DFT results

When delafossite CuInO2 is calculated with DFT-LDA, the V/N is 13.2 Å³ per atom. In the lab, CuInO2 (R-3m) shows a volume of 13.60 Å³/atom (diffraction).

When Be2AlB2 [I4/mmm] is calculated with r2SCAN meta-GGA, the V/N is 8.2 Å³ per atom.

When In(OH)3 [Cc, No. 9] is calculated with HSE06 hybrid DFT, the calculated smallest direct gap is 4.68 eV. Experimentally, In(OH)3 (Im-3) has a band gap of 5.17 eV.

When WB2O6 [Cm, No. 8] (gap: HSE06, wavelength: 589, thickness: 500) is calculated with an independent-particle absorption spectrum (r2SCAN, shifted to HSE06's gap), the calculated energy of the absorption threshold above the fundamental gap is 0.43 eV, the index of refraction n for 589 nm light is 1.80 and the Δn at 589 nm is 0.136.

When Ca2CrRuO6 [P21/c, No. 14] is calculated with r2SCAN meta-GGA, the ΔEf is -2.37 eV per atom.

We ran r2SCAN meta-GGA on ThSbN [I41/amd, No. 141] and found that its calculated density is 8.78 g/cm3, its cohesive energy (E_coh) is 5.80 eV per atom and its electronic DOS g(EF) is 0.45 per eV per atom.

We ran DFT (PBEsol) on Mg3ZnO4 [I4/mmm, No. 139] and found that its V/N is 9.4 Å³ per atom.

When LiIr3 [Imm2, No. 44] is calculated with isotropic Eliashberg theory in PBEsol, the isotropic Eliashberg Tc is 0.6 K.

We ran r2SCAN+rVV10 on Sr3Os2Tc2O12 [R32] and found that its largest atomic magnetic moment is 1.42 μ_B and its magnetization is 0.00 T.

When H6Si5O7 [C2, No. 5] is calculated with DFT (PBE), the ΔEf is -1.60 eV per atom.

We ran DFT-LDA on LiCuGa2Te4 [I-4, No. 82] and found that its hole effective mass (harmonic mean over directions) is 0.226 mₑ, its isotropic shear modulus μ (Hill approximation) is 20.19 GPa, its E_VRH is 52.92 GPa, its highest phonon frequency at q = 0 for the cell used in the calculation is 379.3 cm-1, its LiGaTe2–CuGaTe2 mixing energy (I-42d endmembers as reference) is 8.267 meV atom⁻¹ and its νH is 0.311.

We ran DFT (PBEsol) on ZnHgTe2 [P-4m2, No. 115] and found that its shear sound speed (polycrystalline) is 1.612 km s⁻¹ and its Debye temperature ΘD from the average sound velocity is 171.0 K.

We ran PBE force theorem, Monte Carlo on BaFeCu2As2 [Cmcm] (transition: Néel) and found that its AFM transition temperature T_N from force-theorem Jij is 216 K.

When a sheet of WMoS3Se [Cm] (3 layers) is calculated with PBE+D3(BJ), the cleavage energy Ecl is 0.59 J m-2.

When a sheet of HfZr2Se6 [R-3] (2 layers) is calculated with PBE+D3(BJ), the cleavage energy Ecl is 0.46 J m-2.

We ran r2SCAN meta-GGA on RuAu [P-6m2, No. 187] and found that its ρ × λ (directional average) is 5.524 10⁻¹⁶ Ω m², its ρλ figure of merit for basal-plane transport is 6.239 10⁻¹⁶ Ω m², its ρ × λ parallel to the c axis is 4.494 10⁻¹⁶ Ω m², its νH is 0.386, its longitudinal sound speed in the polycrystalline material is 4.369 km s⁻¹ and its shear sound speed (polycrystalline) is 1.885 km s⁻¹.

We ran PBEsol with the coupling to phonons on AgCu2AsTe4 [I-42m] and found that its Sommerfeld constant γ is 5.38 mJ/(mol K²).

We ran optB86b-vdW on CaY2S2F4 [I4mm, No. 107] and found that its net spin moment is 0.00 μB/atom.

We ran r2SCAN meta-GGA on AlVO4 [P3121, No. 152] and found that its calculated density is 2.54 g/cm3, its energy above the lowest-energy combination of other phases is 32 meV atom⁻¹ and its cohesive energy (E_coh) is 6.10 eV per atom.

We ran r2SCAN meta-GGA on CoO2 [Pnma, No. 62] and found that its net spin moment is 0.00 μB/atom.

We ran r2SCAN meta-GGA on Pb2SnF6 [Aem2, No. 39] (remark: without LO-TO splitting) and found that its highest Γ-point phonon frequency is 415 cm-1.

When CsCuO [I4/mmm] is calculated with r2SCAN+rVV10, the calculated smallest direct gap is 1.20 eV.

We ran DFT (PBE) on IrAl3 [P63/mmc, No. 194] and found that its V/N is 15.5 Å³ per atom.

We ran r2SCAN meta-GGA on BaH2TeO2F4 [Pmn21, No. 31] and found that its bulk modulus K is 38 GPa.

We ran HSE06 hybrid DFT on Hg2Nb2O7 [Ima2, No. 46] and found that its calculated smallest direct gap is 2.74 eV and its calculated band gap with SOC is 2.00 eV. In the lab, Hg2Nb2O7 (Fd-3m) shows a band gap of 1.8 eV (n-type electrode).

When Mg3Sb2 [P-3m1] (-2% uniaxial strain along [11-20]) is calculated with MACE-MPA-0 (machine-learned potential), the V/N is 26.8 Å³ per atom. As measured, unstrained Mg3Sb2 (P-3m1) has a volume of 26.18 Å³/atom (diffraction).

We ran DFT (PBE) on GaBAs2 [P-4m2, No. 115] and found that its calculated lowest direct bandgap is 0.706 eV.

We ran HSE06 hybrid DFT on delafossite AgTaN2 and found that its calculated smallest direct gap is 2.14 eV.

We ran r2SCAN meta-GGA on Si3O4NCl [Cm] and found that its net spin moment is 0.00 μB/atom.

When K2FeSe2 [Ibam] is calculated with r2SCAN+rVV10, the largest atomic magnetic moment is 3.35 μ_B, the magnetization is 0.00 T and the E(lowest non-FM order) − E(FM) is -2 meV per magnetic atom.

When Mn2Co2As2N [I4/mmm, No. 139] is calculated with r2SCAN meta-GGA, the net spin moment is 0.00 μB/atom.

We ran r2SCAN meta-GGA on Sr2W2O3N3 [R-3m, No. 166] and found that its calculated density is 8.36 g/cm3, its energy above the lowest-energy combination of other phases is -39 meV atom⁻¹, its cohesive energy (E_coh) is 6.19 eV per atom and its electronic DOS g(EF) is 0.14 per eV per atom.